Computed values

SrEr2O4 in Pnma, no. 62, at 600 K by r²SCAN → κ_L along a 2.0 W/m·K, κ_L,b 4.4 W/m·K, κ_ph ∥ c 1.9 W/m·K
Sr7Tl3N2 in Cmmm, no. 65 by r²SCAN → formation energy -0.6 eV/atom
Zr5Ga2C3 in R-3m, no. 166, neutral zirconium vacancy (V_Zr), site 6c at 0 0 0.19, Zr-rich by r²SCAN → unrelaxed E_form 6.29 eV, total moment difference (final − initial) 0.0 Bohr magnetons
Sc3RhO6(11-20) surface in R-3, no. 148 by r²SCAN (remark: may be polar) → surface energy per unit area 1.7 J m⁻²
La6Pd13Zn4 in Im-3m, no. 229, isolated Pt impurity by r²SCAN (remark: it replaces Pd; with a chemical potential of -0.99 eV for the replaced atom) → solution enthalpy referenced to the pure solute element -2.04 eV
BaAgSb in P63/mmc, no. 194, potassium-on-barium substitution (K_Ba), in the growth that favours it most by r²SCAN+rVV10 with HSE06 band edges (remark: Its formation energy is below zero at every Fermi level, so either the crystal takes up this defect in bulk, or a competing phase that would limit it isn't listed) → formation energy with the Fermi level at midgap -0.37 eV
copper(II) bromide in C2/m, no. 12 by r²SCAN+rVV10 → average volume per atom 25 Å^3/atom [lab value: volume = 25.58 Å³/atom (293 K, diffraction)]
MgHfAgB3 in R-3m by r²SCAN → room-temperature resistivity 11 uOhm cm
ordered MgSn0.5Ge0.5N2 in Pmn21, no. 31 by r²SCAN → highest LO frequency of the IR-active modes 773 1/cm
Mg2GeSe4 in Pnma, no. 62, aluminum-on-germanium substitution (Al_Ge) by r²SCAN with HSE06 band edges (remark: further charges may be stable) → PL band width W(300 K) for electron capture by the 0 state 0.40 eV
LiCu2BiS4 in I-42m, no. 121 by HSE06 → lowest zone-center optical phonon frequency (negative if imaginary) 69.06 1/cm
Sb2Se3(100) on a hexagonal Si3N4(10-10) substrate by r²SCAN+rVV10 → work of separation W_sep 0.74 J m⁻², shortest nearest-neighbour distance across the interface 2.06 angstrom, interfacial dipole -1.25 eV
Heusler HfCu2Al in Fm-3m, no. 225 by r²SCAN → lowest zone-center optical phonon frequency (negative if imaginary) 141.5 1/cm, e-ph coupling constant 0.329, electron mean free path at 300 K 9.280 nm
strontium bromide in P42/mnm, no. 136, on the lattice of CaBr2 by HSE06 → calculated min. direct gap 6.044 eV
Co4GaGe3 in R3, no. 146, double counting: fixed, kelvin: 600 by r²SCAN+DMFT at 600 K with a fixed double counting → magnetic-ion contribution to the states at the poorer edge of the DMFT gap (0 if there is no gap or a wide band sets it) 0.00 %
SnNbO4 in Cm, no. 8 by r²SCAN → maximum longitudinal piezoelectric coefficient e_33* 1.53 C/m², max. longitudinal piezo coefficient d 10.1 pC/N, largest piezoelectric shear constant d 26.4 pC/N, magnitude of the hydrostatic piezoelectric strain constant 6.5 pC/N, longitudinal g_max 27.1 mV m/N, largest squared thickness coupling factor 3.5 %